- USb (Fm-3m, 8 atoms per cell, single crystal): conventional cell volume (experimental) 239.5 Å³, or 29.94 Å³ per atom
- Sr3NaIrO6 (K4CdCl6-type, R-3c, hexagonal axes, Z = 6, single crystal, 300 K, hexagonal setting, single-crystal XRD): conventional cell volume (experimental) 929.8 Å³, or 14.09 Å³ per atom
- Ba3Y2B6O15 (Ia-3, 208 atoms per cell, 153 K, diffraction): conventional cell volume (experimental) 2895 Å³, or 13.92 Å³ per atom
- Tb3Ga5O12 (Ia-3d, 160 atoms per cell): conventional cell volume (experimental) 1886 Å³, or 11.79 Å³ per atom
- Cs3Mo2BrO7 (P63/mmc, 26 atoms per cell, 293 K, diffraction): conventional cell volume (experimental) 584.7 Å³, or 22.49 Å³ per atom
- TlCu4Se3 (P4/mmm, Z = 1): conventional cell volume (experimental) 155.4 Å³, or 19.42 Å³ per atom
- Li2ZnSnSe4 (Pc, 16 atoms per cell, 296 K, diffraction): conventional cell volume (experimental) 391.2 Å³, or 24.45 Å³ per atom
- Au3Nd3Sb4 (Au3Y3Sb4 type, I-43d, Z = 4): conventional cell volume (experimental) 988.3 Å³, or 24.71 Å³ per atom
- KMgH3 (Pm-3m, 5 atoms per cell, diffraction): conventional cell volume (experimental) 65.21 Å³, or 13.04 Å³ per atom
- KIO4 (H0_4 type, I41/a, Z = 4): conventional cell volume (experimental) 420 Å³, or 17.50 Å³ per atom
- Ba3Sb2O6 (P-1, 33 atoms per cell, diffraction): conventional cell volume (experimental) 668.5 Å³, or 20.26 Å³ per atom
- Rb (Im-3m, 2 atoms per cell, 90 K, diffraction): conventional cell volume (experimental) 177.1 Å³, or 88.56 Å³ per atom
- AuPb3 (tetragonal, I-42m, Z = 8, diffraction): conventional cell volume (experimental) 840.5 Å³, or 26.27 Å³ per atom
- ThTe (CsCl type, Pm-3m, Z = 1, X-ray diffraction): conventional cell volume (experimental) 56.18 Å³, or 28.09 Å³ per atom
- LiH4SNO4 (Pca21, Z = 8, 300 K, diffraction): conventional cell volume (experimental) 872.3 Å³, or 9.91 Å³ per atom
- PH8CSN3O4 (C2/c, 144 atoms per cell, 293 K, diffraction): conventional cell volume (experimental) 1414 Å³, or 9.82 Å³ per atom
- CuAlSe2 (chalcopyrite, I-42d, Z = 4): conventional cell volume (experimental) 343.4 Å³, or 21.47 Å³ per atom
- ErMg (CsCl type, Pm-3m, 2 atoms per cell): conventional cell volume (experimental) 52.65 Å³, or 26.33 Å³ per atom
- ZrH5C5Br3 (P-1, Z = 2, 150 K, diffraction): conventional cell volume (experimental) 409.3 Å³, or 14.62 Å³ per atom
- C12H14O16Zn3 (P-1, Z = 1, 298 K, diffraction): conventional cell volume (experimental) 438.3 Å³, or 9.74 Å³ per atom
- LiH3CO3 (Pna21, 32 atoms per cell, single crystal, 110 K, high-resolution single-crystal X-ray diffraction): conventional cell volume (experimental) 309 Å³, or 9.66 Å³ per atom
- Co (cubic, Fm-3m, 4 atoms per cell): conventional cell volume (experimental) 45.16 Å³, or 11.29 Å³ per atom
- Sr(SbO3)2 (P-31m, Z = 1): conventional cell volume (experimental) 129.2 Å³, or 14.35 Å³ per atom
- KAlSi2O6 (leucite, tetragonal, I41/a, 160 atoms per cell, approximate): conventional cell volume (experimental) 2368 Å³, or 14.80 Å³ per atom
- U (P42nm, 30 atoms per cell, diffraction): conventional cell volume (experimental) 654.7 Å³, or 21.82 Å³ per atom
- AgCoF3 (cubic perovskite, Pm-3m, 5 atoms per cell): conventional cell volume (experimental) 63.19 Å³, or 12.64 Å³ per atom
- EuAl2 (Cu2Mg type, Fd-3m, 24 atoms per cell): conventional cell volume (experimental) 535.6 Å³, or 22.32 Å³ per atom
- HoMg (Pm-3m, 2 atoms per cell, diffraction): conventional cell volume (experimental) 52.95 Å³, or 26.47 Å³ per atom
- Lu3InN (Pm-3m, Z = 1, experimental value quoted from earlier work): conventional cell volume (experimental) 101.9 Å³, or 20.38 Å³ per atom
- Sr2MnClO3 (P4/nmm, 14 atoms per cell, diffraction): conventional cell volume (experimental) 218.4 Å³, or 15.60 Å³ per atom
- C5H8ON6 (P-1, 40 atoms per cell, 298 K, diffraction): conventional cell volume (experimental) 354.9 Å³, or 8.87 Å³ per atom
- Lu2Si2O7 (P43212, Z = 4, 293 K, diffraction): conventional cell volume (experimental) 514.8 Å³, or 11.70 Å³ per atom